Computed values

YTiNb2Ge2 (space group P4mm)
functional: HSE06
volume: 19 Å³/atom

Ga5N2Sb3 (space group Cm)
functional: PBEsol
volume: 20 Å³/atom

Ta2NbO7F (space group Cmmm)
functional: r²SCAN
volume: 12 Å³/atom

Mg4BAsSe4 (space group P4/mmm)
functional: r2SCAN+rVV10
volume: 20 Å³/atom

intermetallic Nb2CrFe3 (space group P6_3/mmc)
functional: r²SCAN
remark: doubtful
volume: 14 Å³/atom

Ba3BrCl5 (space group Amm2)
functional: r²SCAN
volume: 31 Å³/atom

C10H16N4O4 (space group P2_1/c), 1 GPa
functional: HSE06+D3(BJ)
volume: 9 Å³/atom
measured: C10H16N4O4 (P21/c) at ambient pressure: volume 9.65 Å³/atom (diffraction)

half-Heusler ScPtSn
functional: mBEEF
volume: 21 Å³/atom
measured: ScPtSn (P-62c): volume 19.13 Å³/atom (diffraction)

V8TeSe3 (space group I4mm)
functional: rVV10
volume: 17 Å³/atom

intermetallic LaCu5 (space group F-43m)
functional: optB86b-vdW
volume: 15 Å³/atom

Pd2AgCu3 (space group P4/mmm)
functional: PBEsol
volume: 13 Å³/atom

ω-Fe (space group P6/mmm)
functional: r2SCAN-L
volume: 12 Å³/atom
measured: Fe (Im-3m): volume 11.77 Å³/atom (300 K, diffraction)

Ga4PAs3 (space group Amm2)
functional: PET-OMat-S (machine-learned potential)
volume: 23 Å³/atom

La3TeS2 (space group P-3m1)
functional: r2SCAN+rVV10
volume: 28 Å³/atom

Pb3TeO4I2 (space group Amm2)
functional: r2SCAN+rVV10
volume: 22 Å³/atom

4H-ZnS (space group P63mc), at 7.5 GPa
functional: PBEsol
volume: 18 Å³/atom
measured: ZnS (4-layer polytype, P63mc) at ambient pressure: volume 19.81 Å³/atom (diffraction)